DFT results

CsCl-type cobalt aluminide, under biaxial strain of +2.25% in the (111) plane; BLYP; density of states within about 0.2 eV of the Fermi energy: 0.514 states/eV per atom; mean carrier speed at the Fermi energy: 2.872 10⁵ m/s; direction-averaged ω$_{p}$: 3.900 eV; basal-plane Drude plasma energy ħω_p: 3.905 eV; c-axis unscreened plasma energy: 3.891 eV; ρ × λ (directional average): 17.10 10⁻¹⁶ Ω m²
ThZn2 (space group P6/mmm); r²SCAN; mass per unit volume: 9.37 g/cc; E$_{hull}$ (compound itself excluded from the hull): 22 meV per atom; cohesive energy: 3.26 eV per atom; density of states at the Fermi level: 1.08 per eV per atom
Hf$_{3}$N$_{2}$Cl$_{2}$ (space group R3m); r²SCAN+rVV10; mass per unit volume: 9.85 g/cc; E$_{hull}$ (compound itself excluded from the hull): 154 meV per atom; cohesive energy: 6.42 eV per atom; density of states at the Fermi level: 0.35 per eV per atom
intermetallic FeRh$_{2}$Zn (space group Fm$\bar{3}$m); r²SCAN; ΔE$_{f}$: -0.4 eV per atom
KSb(BF4)F3 (space group R3m); r²SCAN+rVV10; mass per unit volume: 3.09 g/cc; E$_{hull}$ (compound itself excluded from the hull): 117 meV per atom; cohesive energy: 4.48 eV per atom
NbSeBr$_{3}$ (space group C2/c); HSE; computed energy band gap: 1.7 eV
PbP$_{2}$O$_{7}$ (space group P2$_{1}$2$_{1}$2$_{1}$); r²SCAN; ΔE$_{f}$: -1.9 eV per atom
intermetallic Li$_{3}$In$_{2}$ (space group R$\bar{3}$m); GGA-PBE; ΔE$_{f}$: -0.3 eV per atom [experimental value: formation enthalpy = -130.5 kJ/mol, or -0.2705 eV/atom (298 K, solution calorimetry in liquid tin)]
Tl2PbGeI6 (space group R3); HSE; computed minimum direct energy gap: 2.01 eV
Co$_{3}$SbO$_{6}$ (space group R3); r²SCAN+U; mass per unit volume: 6.31 g/cc; E$_{hull}$ (compound itself excluded from the hull): 41 meV per atom
indium telluride (In$_{4}$Te$_{5}$) (space group P$\bar{3}$m1); r²SCAN+rVV10, from the optical spectrum; ω$_{p}$,intra: 3.64 eV
BaSi2 (space group P-3m1), on the lattice of CaSi2; GGA-PBEsol; basal-plane resistivity due to electron-phonon scattering at 300 K: 17.54 μΩ·cm; phonon resistivity ρ$_{ph}$ parallel to c at T = 300 K: 35.77 μΩ·cm; λ: 0.423; electron mean free path at 300 K: 8.655 nm
BiGaSe3 (space group C2/m); r²SCAN+rVV10; mass per unit volume: 6.17 g/cc; E$_{hull}$ (compound itself excluded from the hull): 82 meV per atom; cohesive energy: 3.22 eV per atom
HgS (space group C2/c); r²SCAN+rVV10; mass per unit volume: 7.94 g/cc; cohesive energy: 2.12 eV per atom [experimental value: HgS (phase not stated): density = 8.19 g/cm³, cohesive energy = 95 kcal/mol]
B1 potassium fluoride, under biaxial strain of +2% in the (001) plane; GW (G0W0@LDA); computed energy band gap: 10.0 eV [experimental value: unstrained KF (Fm-3m): optical gap = 9.8 eV (lowest absorption peak)]
monoclinic cobalt diantimonide, +1% uniaxial deformation along [100], cell otherwise fixed; GGA-PBE; density of states within about 0.4 eV of the Fermi energy: 0.323 states/eV per atom; E$_{strained}$ − E$_{unstrained}$: 1.166 meV per atom; uniaxial stress (tension positive): 1.901 GPa
TaGe (space group P63/mmc); r²SCAN; mass per unit volume: 9.673 g/cc; mean nearest-neighbour distance: 2.544 Å; lattice parameter a: 4.445 Å; length of lattice vector c: 5.087 Å; ⟨d⟩ from the Ta site to its 4 NNs: 2.555 Å
SiO(SO$_{4}$) (space group I2$_{1}$2$_{1}$2$_{1}$); HSE; computed minimum direct energy gap: 7.36 eV; mass per unit volume: 1.94 g/cc; E$_{hull}$ (compound itself excluded from the hull): 10 meV per atom
hcp Li (space group P63/mmc), -1.5% uniaxial strain along [0001]; r²SCAN (remark: doubtful: the k-mesh, or the interpolation on it, may be too coarse); E$_{strained}$ − E$_{unstrained}$: 0.750 meV per atom; uniaxial stress (tension positive): -0.395 GPa
lithium vanadium oxide (LiV$_{2}$O$_{4}$) (space group Cm); r²SCAN+U; maximum local magnetic moment: 1.38 Bohr magnetons; saturation magnetization: 0.50 T
TiMnNiSb (space group P4/nmm); r²SCAN+rVV10; V/N: 15 A^3/atom
lithium nickel hydride (LiNiH) (space group P4/mmm); r²SCAN; V/N: 8 A^3/atom
CsCl-type osmium monosilicide; PET-OMAD-S (machine-learned potential); V/N: 13 A^3/atom [experimental value: OsSi (P213): volume = 13.22 Å³/atom (diffraction)]
collapsed tetragonal CaFe2As2 (space group I4/mmm); GGA-PBEsol; isotropic aggregate V$_{S}$: 3.259 km s⁻¹; Debye temperature Θ$_{D}$ from the average sound velocity: 428.5 K [experimental value: Debye temperature = 267 K (single crystal, calorimetric, relaxation calorimetry)]
hafnium zirconium sulfide (Hf$_{2}$ZrS$_{6}$) (space group P$\bar{3}$1m); HSE; computed energy band gap: 1.8 eV
YMgPt (space group P-62m); r²SCAN; ΔE$_{f}$: -1.0 eV per atom
Heusler HfPd$_{2}$Ga; DFT-LDA (remark: without LO-TO splitting); maximum zone-center phonon frequency (no LO-TO splitting): 155 1/cm
bcc rubidium, at a pressure of 6 GPa; GGA-PBEsol; V/N: 45 A^3/atom [experimental value: Rb (Im-3m) at ambient pressure: volume = 88.56 Å³/atom (90 K, diffraction)]
thallium oxide (Tl$_{5}$O$_{2}$) (space group R3m); vdW-DF3-opt2; mass per unit volume: 10.44 g/cc; E$_{hull}$ (compound itself excluded from the hull): 25 meV per atom; density of states at the Fermi level: 0.20 per eV per atom
Y2MgGe2 (space group P4/mbm); r²SCAN; mass per unit volume: 5.16 g/cc; cohesive energy: 4.42 eV per atom; density of states at the Fermi level: 0.25 per eV per atom
potassium calcium copper phosphide (KCaCu$_{2}$P$_{2}$) (space group P6$_{3}$/mmc); r²SCAN; ΔE$_{f}$: -0.7 eV per atom
B2 LuHg; GGA-PBEsol; density of states within about 0.2 eV of the Fermi energy: 0.704 states/eV per atom; mean carrier speed at the Fermi energy: 5.125 10⁵ m/s; Voigt–Reuss–Hill shear modulus: 33.32 GPa; E$_{VRH}$: 88.00 GPa; C$_{11}$: 108.6 GPa; C$_{12}$: 68.39 GPa